Simulation summary

Calculations on CsK$_{2}$AsO$_{4}$ [I$\bar{4}$2m] (+1% [110] uniaxial strain) with HSE06+BSE yield a binding energy of the lowest direct exciton of 1.193 eV and a refractive index at 589 nm with excitons of 1.725.
With PBE0, we obtain for EuIr$_{2}$Si$_{2}$ [I4/mmm] a volume of 17.2 Å³/atom. As measured, it has a volume of 16.78 Å³/atom (diffraction).